Calculated properties

r2SCAN predicts that ZrMgSc$_2$C (P4/mmm) has an average Bader volume per Sc atom of 13.8 Å³, an average Bader volume per Mg atom of 19.0 Å³, an average Bader volume per Zr atom of 32.0 Å³ and an average Bader volume per C atom of 18.8 Å³.
CCSD(T) embedded in RPA+ predicts that bromine diffusing interstitially in Ge (q=+1) (remark: The program warned of gap_may_close; The program warned of embedding_orbital_count_uncertain and gap_may_close; not checked against measurements) has a three-dimensional diffusion barrier of 1.70 eV.
PBE gives half-Heusler SnPtHf an atomic volume of 21.7 Å³ per atom. When SnPtHf (F-43m) is measured, the volume is 20.94 Å³/atom (diffraction).
PBEsol predicts that Al has a largest normal-mode wavenumber at the simulation cell's Brillouin-zone center of 324.1 1/cm.
LDA predicts that SnCdGePAs (P1) has an average DOS within approximately ±0.2 eV of the Fermi level of 0.094 states/eV per atom, an isotropic shear modulus μ (Hill approximation) of 28.59 GPa, an isotropic Young's modulus in the Voigt–Reuss–Hill (VRH) scheme of 74.42 GPa, a Poisson's ratio (Hill) of 0.302, a v$_L$ (polycrystal) of 4.121 km/s and a S-wave velocity of the polycrystalline material of 2.196 km/s.
r²SCAN+rVV10 gives HgGe2S4 (I4/m) a barycentre of the filled part of the S 3p band referenced to the valence band edge E$_v$ of -2.82 eV.
r2SCAN predicts that Nb3Au2 on CdZnTe2(110) has an interface energy per unit area of 1.01 J/m^2.
r2SCAN gives Y$_5$Ge$_2$O$_{12}$ (C2/m) a 1D u$_{rms}$(Y) at 0 K of 0.035 Å, a 1D u$_{rms}$(Ge) at 0 K of 0.035 Å and a 1D u$_{rms}$(O) at 0 K of 0.054 Å.
r²SCAN+rVV10 with HSE06 band edges predicts that hexagonal V$_2$AlC (0001) on a hexagonal MoTe$_2$ (0001) substrate (remark: this method failed a lab check: a barrier's change between two metals on one substrate) has an electron barrier height of 0.398 eV and a hole barrier height of 0.811 eV.
OFR2 predicts that SbRh$_3$ (Pm-3m) has an atomic volume of 14.9 Å³ per atom.
HSE06 predicts that La$_4$NS$_3$Cl$_3$ (P6$_3$mc) has a high-frequency dielectric constant of 4.95, an index of refraction (n) of 2.23, a birefringence magnitude of 0.069, a reflectivity below the band gap of 0.144 and an electronic polarizability volume of 36.9 Å³ per formula unit.
HSE06 predicts that a Pb$_{Ti}$ center in glassy O$_{66.67}$Ti$_{33.33}$ (remark: this method missed its lab check; a learned potential made the glass) has a std. dev. over sites, vertical level vs. VBM, +1 → 0 of 0.09 eV, a std. dev. over sites, vertical level vs. VBM, 0 → -1 of 0.17 eV, a std. dev. over sites, vertical level vs. VBM, -1 → 0 of 0.38 eV, a std. dev. over sites, vertical level vs. VBM, -1 → -2 of 0.41 eV and a std. dev. over sites, vertical level vs. VBM, -2 → -1 of 0.10 eV.
RPBE gives Al$_5$NiCo$_2$Fe$_2$(11-20) (R-3m) (slab: large) a DFT-RPBE adsorption energy E$_{ads}$ of H of -0.61 eV.
r²SCAN+U gives NpY$_6$O$_{12}$ (R-3) an E_above_hull of 0.0 meV atom⁻¹ and a ρ$_{calc}$ of 6.00 g cm⁻³.
r2SCAN predicts that V$_2$CN (P6$_3$/mmc) has a rigidity modulus of 222 GPa and a Young's modulus of 543 GPa.
DD-r²SCANH with spin-orbit coupling predicts that Al2SbO5F (Pnma) has a calculated E$_{gap}$ of 6.33 eV.